MnRhZn₄ (space group No. 71) by r²SCAN -> mean atomic volume 13.7 Å^3/atom
tetraindium tritelluride (space group No. 58) by r2SCAN with spin–orbit coupling (remark: The undoped crystal's own electrons and holes change the coefficient by 10 μV/K or more up to 10¹⁸ per cm³ at 600 K and up to 10¹⁹ at 900 K, and the second set's often at heavier doping and lower temperature too. Those values, of which some even have their sign reversed, hang on the gap, and on giving electrons and holes the same relaxation time. r2SCAN usually makes a gap too narrow. HSE06 gives these bands a gap of 0.44 eV) -> intrinsic carrier conc. (T = 300 K) 9.5e+15 per cm³, intrinsic carrier conc. (T = 600 K) 6.6e+17 per cm³, intrinsic carrier conc. (T = 900 K) 5e+18 per cm³
orthorhombic scandium(III) molybdate, native Sc interstitial (Scᵢ) by r2SCAN with HSE06 band edges (remark: further charges may be stable) -> free-to-bound emission linewidth at 300 K (hole capture in charge state +2) 0.78 eV
Y₂AuZn₇ (space group No. 115) by r²SCAN -> average volume of yttrium atoms by Bader partitioning 16.7 Å³, average volume of gold atoms by Bader partitioning 24.9 Å³, average volume of zinc atoms by Bader partitioning 17.4 Å³
CaZnSi₂N₄ (space group No. 82) by r²SCAN -> hull distance 89 meV/atom, energy of cohesion 5.12 eV per atom, density 4.03 g/cm3
ordered Hf₀.₈Zr₀.₂Rh (space group No. 123) by r²SCAN -> density of states at the Fermi level 0.78 per eV per atom
Au3TaTe4 (space group P-43m) by r2SCAN+rVV10 and r2SCAN (remark: signs depend on the cell's orientation) -> piezoelectric coefficient d14 -9.2 pC/N
Sc₂TeS₂ (space group No. 71), Te vacancy defect (Vac_Te) by DD-RSH-CAM (remark: further charges may be stable) -> (2+/+) level relative to the valence band maximum 1.67 eV, (2+/+) level's depth below the conduction band minimum 0.10 eV, (+/0) level relative to the valence band maximum 1.74 eV, (+/0) level's depth below the conduction band minimum 0.03 eV
C₁₂H₂₀AuF₆N₄Sb (space group No. 2) by r2SCAN+rVV10 -> ΔHf -0.51 eV per atom
KFeScS₃ (space group No. 11) by r2SCAN shifted to the HSE06 gap -> principal refractive index at 589 nm (29° from b) 1.48, real part of the refractive index at 589 nm with the electric field 28° off the a axis 2.16, principal refractive index at 589 nm (axis inclined 54° to c) 3.18
Pd₂PtAu (space group No. 123) by optB86b-vdW (remark: without LO-TO splitting) -> top zone-centre optical mode 198 1/cm
Li₂V₁₈O₃₉ (space group No. 12) by r2SCAN+U -> mean atomic volume 11.3 Å^3/atom; vs expt.: volume 11.38 Å³/atom (293 K, diffraction)